CdAg (Pm-3m): theory against experiment

Entropy at 300 K: calculated: PBEsol 93.6 J/(K mol CdAg) | experiment: 98.3 J/(mol K) (standard entropy, 298 K)
Lattice constant a: calculated: r2SCAN 3.348 Å; PBEsol 3.308 Å; PBE 3.39 Å; LDA 3.27 Å | experiment: 3.325 Å (B2 (CsCl type)); 3.332 Å (β, CsCl type)
Volume: calculated: LAK 20.84 Å³/atom; MS2 18.11 Å³/atom; SevenNet-0 (machine-learned potential) 19.66 Å³/atom; SCAN 18.44 Å³/atom; WC 18.17 Å³/atom; PBEsol 18.1 Å³/atom; LDA 17.48 Å³/atom; vdW-DF-C09 18.1 Å³/atom; SevenNet-l3i5 (machine-learned potential) 19.59 Å³/atom; PBE 19.41 Å³/atom; MACE-MPA-0 (machine-learned potential) 19.38 Å³/atom; PET-MAD-S 1.6 (machine-learned potential) 18.77 Å³/atom; r2SCAN 18.71 Å³/atom; PBEsol+U 18.17 Å³/atom | experiment: 18.46 Å³/atom (diffraction)